Calculated properties

## ScRhAl (Pnma)
DFT (r2SCAN) results
states at the Fermi level per eV per atom of its element (Sc 3d): 0.69
states at the Fermi level per eV per atom of its element (Rh 4d): 0.32
states at the Fermi level per eV per atom of its element (Al 3p): 0.51

## TiSe2 (titanium diselenide) (P63mc)
r²SCAN+rVV10 results
wavelength (dip in reflectance): 500 nm
reflectance (dip in reflectance): 24 %

## Li1 N2 O6 Tl1 (C2/c)
hybrid DFT (HSE06) results
calculated least direct gap: 4.72 eV
calculated band gap with spin-orbit coupling: 4.60 eV
calculated least direct gap with spin-orbit coupling: 4.60 eV

## Sr2GeO4 (P21/c), O vacancy, site 4e at 0.33 0.75 0.31
hybrid DFT (HSE06) results
remark: further charges may be stable
emission width at 300 K (electron capture at charge +1): 0.69 eV

## smithsonite (zinc carbonate)
r²SCAN with HSE06 band edges results
remark: only lower bounds
p type limit above valence band: 0.72 eV
n type limit below conduction band: 1.74 eV

## Ir2 Ru3 V1 (Cmcm)
DFT (r2SCAN) results
density: 15.02 g/cm³
energy above competing phases: 11 meV/atom
cohesive energy: 6.58 eV/atom
states at Fermi level: 0.69 per eV per atom

## Cd5Hg2Te7 (R3m)
MACE-MPA-0 (machine-learned potential) results
shear modulus (Hill average): 12.51 GPa
Young's modulus (Hill average): 33.44 GPa
elastic constant C11: 55.47 GPa
elastic constant C12: 25.98 GPa
elastic constant C13: 21.40 GPa
elastic constant C33: 57.97 GPa

## Pt5 S5 Se3 Te2 (P3m1), neutral hydrogen at an interstitial site (H_i), calculated in a cell of 45 atoms
v2-sregTM results
density of states within about 0.4 eV of the Fermi level: 0.223 states/eV per atom

## cubic ZnTe(110)/cubic GaP(110) stack
r²SCAN+rVV10 with HSE06 band edges results
valence offset (film less substrate): 0.22 eV
conduction offset (film less substrate): 0.04 eV

## Ba1 Co1 Na2 O8 V2 (P-3)
r²SCAN+U results
gap slope with pressure: -30.9 meV/GPa
calculated gap slope with log volume: 2.44 eV
calculated least direct gap slope with log volume: 2.38 eV
log moment slope with log volume: -0.03
hydrostatic bulk modulus: 79.1 GPa

## CaCu5-type lanthanum pentanickel
rVV10 results
isotropic shear modulus: 57.3 GPa
isotropic Young's modulus: 151 GPa
isotropic Poisson's ratio: 0.315
elastic constant C11: 201 GPa
elastic constant C12: 108 GPa
elastic constant C13: 88.2 GPa
expt.: shear modulus 55.5 GPa (single crystal), Young's modulus 162.8 GPa (0 K, resonant ultrasound), Poisson's ratio 0.31 (ultrasound), C11 190 GPa (hexagonal), C12 96.9 GPa (hexagonal), C13 84.8 GPa (hexagonal)

## As1 Ga1 In3 P3 (Cm), -2.4% equibiaxial strain in (001)
hybrid DFT (HSE06) results
remark: without LO-TO splitting
top optical phonon: 372 cm⁻¹